First-principles data

- Cu2Zr2Te5 (C2/m), spin polarisation off: r²SCAN volume 28.4 Å³ per atom
- CaRu2As2 (I4/mmm): r²SCAN shear modulus 58.6 GPa, Young's modulus 148 GPa
- Co2ZrSi2 (I4/mmm), (001)-plane biaxial strain: +3%, cell clamped out of plane: PET-OMAD-S (machine-learned potential) energy relative to the unstrained cell 28.92 meV/atom, mean in-plane stress, positive in tension 11.01 GPa
- PbS (P63/mmc): GGA-PBE density 6.02 g/cm³, energy above competing phases 75 meV/atom, cohesive energy 3.48 eV/atom [experiment: PbS (NaCl type, Fm-3m): cohesive energy 135.9 kcal/mol; PbS (galena, Fm-3m): density 7.6 g/cm³]
- Ca2PI (R-3m), -0.8% biaxial strain in the (11-20) plane: GGA-PBEsol calculated smallest direct gap 1.704 eV
- ThMg2Ge2 (P-3m1): r²SCAN+rVV10 formation energy -0.59 eV per atom
- Bi2HgO2Se2 (P-4m2): HSE06+D3 calculated band gap 0.70 eV
- CuMnMoO5 (C2/c): r²SCAN+U density 4.67 g/cm³
- BaSr2Au (R-3m): isotropic Eliashberg theory in PBEsol superconducting temperature by isotropic Eliashberg theory 0.0 K
- Sr2Mn3P3F (P4/nmm): r²SCAN+rVV10 largest atomic moment 3.64 μB, magnetisation 0.00 T
- Na4SnSe4 (P-43m): r²SCAN+rVV10 volume 28.5 Å³ per atom
- CuCdI3 (P-3m1): optB86b-vdW formation energy -0.39 eV per atom
- Sr2HfZrO6 (I4/m): r²SCAN volume 13.8 Å³ per atom
- BiAsO4 (C2/c): HSE calculated band gap 3.87 eV
- strontium selenide (Fm-3m), in the CaSe lattice: HSE06@PBE calculated band gap 2.63 eV [experiment: unstrained SrSe (NaCl structure, Fm-3m): band gap 3.81 eV (2 K, indirect, X-Gamma)]
- K2PdAs2 (Cmcm): GGA-PBE net magnetic moment 0.00 μB per atom
- La4CuTe8 (Pm): r²SCAN+rVV10 net magnetic moment 0.00 μB per atom
- tetragonal lead titanium oxide, under uniaxial strain of +0.8% in the [001] direction: GGA-PBE static dielectric constant 32.0 [experiment: unstrained PbTiO3 (perovskite, P4mm): static permittivity 200 (approximate value)]
- TlTeF5 (P1): r²SCAN density 5.43 g/cm³, energy above competing phases 12 meV/atom, cohesive energy 3.46 eV/atom
- AlNi (R-3m): GGA-PBEsol calculated band gap 0.00 eV [experiment: AlNi (CsCl structure, Pm-3m): band gap 0 eV (metallic, no gap)]
- KLiO (P4/nmm): a calculation of effective masses (r²SCAN on HSE06's structure, without spin-orbit coupling) hole mass in the lightest direction 1.91 mₑ, hole mass in the heaviest direction 34.69 mₑ, holes' distance to the next band at their edge 0.00 eV, electrons' least distance to the next band, among the states near their edge 1.20 eV, holes' least distance to the next band, among the states near their edge 0.00 eV
- KYS2 (R-3m), (0001) biaxial strain, ε = +1.5%: PW91 volume 26.7 Å³ per atom [experiment: unstrained KYS2 (R-3m): volume 25.54 Å³/atom (293 K, diffraction)]
- LiAlS2 (Pna21): r²SCAN density 2.05 g/cm³, energy above competing phases -89 meV/atom, cohesive energy 4.24 eV/atom
- Tl2BiInS4 (P2/m): r²SCAN net magnetic moment 0.00 μB per atom